Formula & Symmetry & System & experimental value & Functional & Remark & Result \\
\hline
GeI₃Tl & Pnma, #62 & - & - & r2SCAN+rVV10 & - & hull distance 0.0 meV per atom; E_coh per atom 2.64 eV/atom; D_calc 6.09 g/cm³; spin-orbit-corrected formation energy per atom -0.440 eV/atom \\
Cs₂I₄Se & I4/mmm, #139 & on the lattice of Cs2TeI4 & - & HISS & - & computed direct band gap 3.047 eV \\
weberite-type Ag₂AlF₇Zn & - & - & - & B3PW91 & - & computed widest band gap in the vicinity of the Fermi level 4.052 eV; computed E_gap (HOMO-LUMO) 4.052 eV \\
Cu₂Cd₀.₅Zn₀.₅GeTe₄ & I4̄2m, #121 & chemically disordered alloy & - & HSE & - & computed bandgap energy 0.53 eV \\
PPtZr & P6̄m2, #187 & - & - & r²SCAN & - & Zr 4d contribution to N(E_F) in states per eV per Zr atom 1.23; Pt 5d contribution to N(E_F) in states per eV per Pt atom 0.22; P 3p contribution to N(E_F) in states per eV per P atom 0.084 \\
O₈P₂PuRb₃ & C2/m, #12 & - & - & r2SCAN+U & - & absolute difference between majority- and minority-spin VBM energies 2.09 eV; spin splitting between the conduction band edges 1.13 eV \\
SrLa2YFe & P4/mmm & - & - & r²SCAN & - & Sr 4d contribution to N(E_F) in states per eV per Sr atom 0.59; La 5d contribution to N(E_F) in states per eV per La atom 0.70; La 4f contribution to N(E_F) in states per eV per La atom 0.076; Y 4d contribution to N(E_F) in states per eV per Y atom 0.80; Fe 3d contribution to N(E_F) in states per eV per Fe atom 0.28 \\
m-HfO₂ & - & Si–In complex (SiHf–InHf) & - & r²SCAN & some electrons of In_Hf–Si_Hf(-3) may be the host's own; some electrons of Si_Hf(-2) may be the host's own & binding energy of the complex (positive means attraction) for (In_Hf-Si_Hf)³⁻ formed from In_Hf⁻ + Si_Hf²⁻ -0.12 eV \\
Ag₂F₆Pt & R3̄, #148 & +1.5% shear strain between [1-100] and [0001] & - & GGA-PBEsol & - & softest optical mode frequency at q = 0 (negative if unstable) 32.31 cm⁻¹; direction-averaged optical dielectric constant 3.362; orientationally averaged refractive index in the long-wavelength limit 1.834 \\
Ba₄O₁₀Ru₃ & Cmce, #64 & - & ordered moment 1 μB (for Ru, neutron powder diffraction) & LAK & - & spin magnetic moment of Ru 1.32 Bohr magnetons \\
Hf₂S₅Te₃Zr₂ & Pm, #6 & 2D slab, 1 layer & - & r2SCAN+D3(BJ)-ATM & - & cleavage energy E_cl 0.25 J m-2 \\
Ac₃K₄NpTe₈ & R3̄m, #166 & - & - & r2SCAN+rVV10 & - & Np 5f PDOS per atom integrated over occupied states 4.2; centroid of the occupied Np 5f PDOS (E_VBM = 0) -0.53 eV; Te 5s PDOS per atom integrated over occupied states 1.7; centroid of the occupied Te 5s PDOS (E_VBM = 0) -10.11 eV; Te 5p PDOS per atom integrated over occupied states 4.7; centroid of the occupied Te 5p PDOS (E_VBM = 0) -1.73 eV \\
AlGeP & P3m1, #156 & mobile electrons & - & r2SCAN + SOC & The undoped crystal's own electrons and holes change the coefficient by 10 μV/K or more up to 10¹⁸ per cm³ at 900 K, and the second set's often at heavier doping and lower temperature too. Those values hang on the gap, and on giving electrons and holes the same relaxation time. r2SCAN usually makes a gap too narrow. HSE06 gives these bands a gap of 1.20 eV & Seebeck coefficient (1e+18 cm⁻³ doping, 900 K) -569 uV/K; Seebeck coefficient (1e+19 cm⁻³ doping, 900 K) -476 uV/K; Seebeck coefficient (1e+20 cm⁻³ doping, 900 K) -284 uV/K; Seebeck coefficient (1e+21 cm⁻³ doping, 900 K) -121 uV/K \\
Al₂Fe₉Nb & P4/mmm, #123 & - & - & r²SCAN & - & D(E_F) 0.40 per eV per atom \\
LaCuO3 & Pbcm & - & - & r²SCAN & - & first-neighbor distance r(Cu–O) 1.81 angstrom; first-neighbor distance r(La–O) 2.44 angstrom \\
YTi3Bi4 & Fmmm & - & - & r²SCAN & - & unscreened Drude plasma frequency ħω_p 2.42 eV; minimum unscreened ħω_p over polarizations 1.25 eV; ħω of the lowest plasmon 16.24 eV; solar absorptance at zero transmittance 45 %; T_vis of a 10 nm film 23 %; width of the hyperbolic frequency range 0.00 eV \\
monoclinic Li2SnO3 & C2/c & electrons & - & HSE06 + SOC & - & Seebeck coefficient (1e+18 cm⁻³ doping, 600 K) -479 uV/K; Seebeck coefficient (1e+19 cm⁻³ doping, 600 K) -284 uV/K; Seebeck coefficient (1e+20 cm⁻³ doping, 600 K) -114 uV/K \\
Sc5Ni4Al & P4/mmm & - & - & r²SCAN & - & reflectivity for light of wavelength 450 nm 40 %; reflectivity for light of wavelength 550 nm 40 %; reflectivity for light of wavelength 633 nm 40 %; reflectivity for light of wavelength 650 nm 41 % \\
C₁₂H₁₄N₄ & P1̄, #2 & - & - & r2SCAN+rVV10 & - & formation energy per atom -0.05 eV/atom \\
rock-salt EuSe & Fm3̄m, #225 & - & C11 116 GPa (cubic, 77 K), C12 12 GPa (cubic, 77 K) & vdW-DF-cx & - & G_iso 35.5 GPa; orientation-averaged Young's modulus 86.2 GPa; Poisson coefficient ν in the isotropic approximation 0.215; elastic constant C11 139 GPa; elastic constant C12 5.9 GPa; elastic constant C13 5.9 GPa \\
IrTi₄Zn & P4/mmm, #123 & - & - & MS0 & - & formation energy per atom -0.49 eV/atom \\
Se₂Te₄Ti₃ & P3m1, #156 & - & - & r2SCAN+rVV10 & - & bulk resistivity times mean free path along the axis where the product is largest 543 ×10⁻¹⁶ Ω m² \\
BaLaCoO4 & Cm & - & - & r2SCAN+U & - & Co atomic magnetic moment μ(Co) 2.07 Bohr magnetons \\
P63/mmc Ti(10-11) on Pnma YAlO3(001) & - & - & - & r2SCAN+rVV10 & this method failed a lab check: work of separation & interface separation energy 2.73 J m-2 \\